Calculated properties

1. AlNiPt2 (space group Cmmm): r²SCAN formation energy relative to the convex hull 45 meV atom⁻¹, E_coh 5.57 eV atom⁻¹, total DOS at the Fermi energy 0.56 per eV per atom, band value of the electronic specific heat coefficient 5.32 mJ/(mol K²), crystallographic density D_x 14.55 g/cm3, heat of formation with spin-orbit effects included -0.646 eV atom⁻¹
2. MnMgCu2S4 (space group I-42m): r²SCAN C_V,m at 50 K 49.6 J/(mol K), C_V,m at 100 K 104.0 J/(mol K), C_V,m at 200 K 161.6 J/(mol K), C_V,m at 298 K 180.0 J/(mol K), C_V,m at 600 K 194.4 J/(mol K), C_V,m at 1000 K 197.6 J/(mol K)
3. melt-quenched amorphous In0.7Sn0.3O1.65: r2SCAN+rVV10 (remark: a learned potential made the glass) phonon entropy at 300 K 2.61 k_B per atom, zero-point energy (ZPE) 62.8 meV atom⁻¹
4. Y3C2Bi (space group P6_3/mmc): r²SCAN formation energy relative to the convex hull 100 meV atom⁻¹, E_coh 5.56 eV atom⁻¹, total DOS at the Fermi energy 0.61 per eV per atom, band value of the electronic specific heat coefficient 8.58 mJ/(mol K²), crystallographic density D_x 6.57 g/cm3, heat of formation with spin-orbit effects included -0.584 eV atom⁻¹
5. beta-CoSO4: r2SCAN+U theoretical density at a temperature of 300 K 3.69 g/cm3, B_static 81 GPa, inverse compressibility at 0 K 78 GPa, inverse compressibility at 300 K 76 GPa, Cp at 300 K 99.0 J/(mol K), gravimetric heat capacity (T = 300 K) 0.638 J/g·K [measured: density 3.71 g/cm³ (H0_9 type); CoSO4 (Cmcm): heat capacity 103 J/(mol K) (298.15 K, low-temperature calorimetry by Weller)]
6. CuBS2 (space group I-42d): PET-OMAD-S (machine-learned potential) coefficient of linear expansion at 300 K averaged over the three principal axes 7.031 10⁻⁶/K, Grüneisen coefficient at a temperature of 300 K 1.092, Cp (300 K) 78.44 J/(mol K), third-law entropy at 298.15 K 81.60 J/(mol K)
7. NbHfSi2As2 (space group P4mm): r²SCAN formation energy relative to the convex hull 11 meV atom⁻¹, E_coh 5.34 eV atom⁻¹, total DOS at the Fermi energy 0.25 per eV per atom, band value of the electronic specific heat coefficient 3.54 mJ/(mol K²), crystallographic density D_x 7.82 g/cm3, heat of formation with spin-orbit effects included -0.695 eV atom⁻¹
8. GaK3S3 (space group P2_1/c): r2SCAN+rVV10 C_V,m at 50 K 61.6 J/(mol K), C_V,m at 100 K 114.8 J/(mol K), C_V,m at 200 K 152.6 J/(mol K), C_V,m at 298 K 163.8 J/(mol K), C_V,m at 600 K 171.5 J/(mol K), C_V,m at 1000 K 173.6 J/(mol K)
9. BiCoTi (space group F-43m): GGA-PBEsol lowest optical-branch frequency at the BZ center (negative for an imaginary mode) 206.9 cm-1, direction-averaged optical dielectric constant 22.16, coefficient of linear expansion at 300 K averaged over the three principal axes 8.937 10⁻⁶/K, Grüneisen coefficient at a temperature of 300 K 1.686, Cp (300 K) 70.50 J/(mol K), third-law entropy at 298.15 K 94.29 J/(mol K)
10. rocksalt LaP: r²SCAN coefficient of linear expansion at 300 K averaged over the three principal axes 8.349 10⁻⁶/K, Grüneisen coefficient at a temperature of 300 K 1.363, Cp (300 K) 47.66 J/(mol K), third-law entropy at 298.15 K 67.32 J/(mol K) [measured: heat capacity 44.36 J/(mol K) (single crystal, 300 K, relaxation calorimetry)]
11. Ru (space group R-3m): r²SCAN formation energy relative to the convex hull 42 meV atom⁻¹, E_coh 6.25 eV atom⁻¹, total DOS at the Fermi energy 0.82 per eV per atom, band value of the electronic specific heat coefficient 1.93 mJ/(mol K²), crystallographic density D_x 12.41 g/cm3 [measured: Ru (P63/mmc): cohesive energy 6.68 eV per atom (heat of sublimation), Sommerfeld coefficient 2.95 mJ/(mol K²); Ru (close-packed hexagonal, P63/mmc): density 12.37 g/cm³ (298 K)]
12. IrCo5 (space group P4/mmm), -1.5% (001) biaxial strain, out-of-plane dimension fixed: PBEsol+DMFT electronic specific heat coefficient C_el/T 59.988 mJ/(mol K²)
13. FeRhPt2 (space group P4/mmm): r²SCAN formation energy relative to the convex hull 74 meV atom⁻¹, E_coh 5.56 eV atom⁻¹, total DOS at the Fermi energy 0.66 per eV per atom, band value of the electronic specific heat coefficient 6.28 mJ/(mol K²), crystallographic density D_x 15.91 g/cm3, heat of formation with spin-orbit effects included -0.186 eV atom⁻¹
14. Sc2NS (space group R-3m): r²SCAN formation energy relative to the convex hull 44 meV atom⁻¹, E_coh 6.06 eV atom⁻¹, total DOS at the Fermi energy 0.36 per eV per atom, band value of the electronic specific heat coefficient 3.40 mJ/(mol K²), crystallographic density D_x 3.94 g/cm3
15. GaBa2Te (space group Cmcm): r2SCAN+rVV10 formation energy relative to the convex hull 67 meV atom⁻¹, E_coh 3.73 eV atom⁻¹, total DOS at the Fermi energy 0.07 per eV per atom, band value of the electronic specific heat coefficient 0.68 mJ/(mol K²), crystallographic density D_x 4.87 g/cm3, heat of formation with spin-orbit effects included -1.235 eV atom⁻¹
16. beta-MoB (space group Cmcm): r²SCAN vib. entropy (50 K) 0.8 J/(mol K), vib. entropy (100 K) 6.2 J/(mol K), vib. entropy (200 K) 20.4 J/(mol K), vib. entropy (298 K) 33.4 J/(mol K), vib. entropy (600 K) 62.6 J/(mol K), vib. entropy (1000 K) 86.8 J/(mol K) [measured: MoB (tetragonal, I41/amd): standard entropy 25.3 J/(mol K) (298 K)]
17. NiCu5Co4 (space group P2/m): PBEsol+DMFT electronic specific heat coefficient C_el/T 176.5 mJ/(mol K²)
18. Ni2RhTa (space group P4/mmm): PBEsol+DMFT electronic specific heat coefficient C_el/T 1.976 mJ/(mol K²)
19. half-Heusler CoHfAs: r²SCAN C_V,m at 50 K 14.7 J/(mol K), C_V,m at 100 K 42.0 J/(mol K), C_V,m at 200 K 63.6 J/(mol K), C_V,m at 298 K 69.3 J/(mol K), C_V,m at 600 K 73.5 J/(mol K), C_V,m at 1000 K 74.4 J/(mol K)
20. Zn3Au4Sc (space group P4/mmm): r²SCAN formation energy relative to the convex hull 50 meV atom⁻¹, E_coh 3.18 eV atom⁻¹, total DOS at the Fermi energy 0.33 per eV per atom, band value of the electronic specific heat coefficient 6.16 mJ/(mol K²), crystallographic density D_x 12.89 g/cm3, heat of formation with spin-orbit effects included -0.420 eV atom⁻¹
21. BaAgP (space group P-6m2): r²SCAN third-law entropy at 298.15 K 121.62 J/(mol K)
22. Ti4Si2CN (space group P-3m1): PBEsol+DMFT electronic specific heat coefficient C_el/T 8.192 mJ/(mol K²)
23. In3Eu8 (space group P-1): r²SCAN formation energy relative to the convex hull 0.0 meV atom⁻¹, E_coh 2.64 eV atom⁻¹, total DOS at the Fermi energy 0.68 per eV per atom, band value of the electronic specific heat coefficient 17.7 mJ/(mol K²), crystallographic density D_x 6.71 g/cm3
24. BiCu6Pd12 (space group R-3): r²SCAN formation energy relative to the convex hull 42 meV atom⁻¹, E_coh 4.04 eV atom⁻¹, total DOS at the Fermi energy 0.62 per eV per atom, band value of the electronic specific heat coefficient 27.9 mJ/(mol K²), crystallographic density D_x 11.32 g/cm3, heat of formation with spin-orbit effects included -0.086 eV atom⁻¹
25. melt-quenched amorphous Ge34Si35Te31: r2SCAN+rVV10 (remark: a learned potential made the glass) phonon entropy at 300 K 4.17 k_B per atom, zero-point energy (ZPE) 36.3 meV atom⁻¹
26. L21 InPd2Tm: r²SCAN formation energy relative to the convex hull 0.0 meV atom⁻¹, total DOS at the Fermi energy 0.45 per eV per atom, band value of the electronic specific heat coefficient 4.24 mJ/(mol K²), crystallographic density D_x 11.08 g/cm3
27. TiWMoCo (space group Imm2), +0.5% uniaxial strain along [010]: PBEsol+DMFT electronic specific heat coefficient C_el/T 15.656 mJ/(mol K²)
28. Cu9Mn3Ce2P7 (space group P-6): r²SCAN formation energy relative to the convex hull 10 meV atom⁻¹, E_coh 4.21 eV atom⁻¹, total DOS at the Fermi energy 0.10 per eV per atom, band value of the electronic specific heat coefficient 4.8 mJ/(mol K²), crystallographic density D_x 6.68 g/cm3
29. Er2SiO4Se (space group Pbcm): r2SCAN, quasi-harmonic to first order, at constant pressure, with the electrons' part, if any C_p(300 K) from r2SCAN 152.0 J/(mol K)
30. MnLaSbO (space group P4/nmm): r²SCAN C_V,m at 50 K 30.0 J/(mol K), C_V,m at 100 K 60.0 J/(mol K), C_V,m at 200 K 84.0 J/(mol K), C_V,m at 298 K 91.6 J/(mol K), C_V,m at 600 K 97.6 J/(mol K), C_V,m at 1000 K 98.8 J/(mol K)
31. Ca6Ga2O (space group P21/c): r²SCAN formation energy relative to the convex hull 63 meV atom⁻¹, E_coh 3.27 eV atom⁻¹, total DOS at the Fermi energy 0.45 per eV per atom, band value of the electronic specific heat coefficient 9.54 mJ/(mol K²), crystallographic density D_x 2.77 g/cm3
32. AuBa2Se (space group Pmmn): r2SCAN+rVV10 vib. entropy (50 K) 46.4 J/(mol K), vib. entropy (100 K) 100.8 J/(mol K), vib. entropy (200 K) 165.6 J/(mol K), vib. entropy (298 K) 204.4 J/(mol K), vib. entropy (600 K) 274.0 J/(mol K), vib. entropy (1000 K) 324.8 J/(mol K)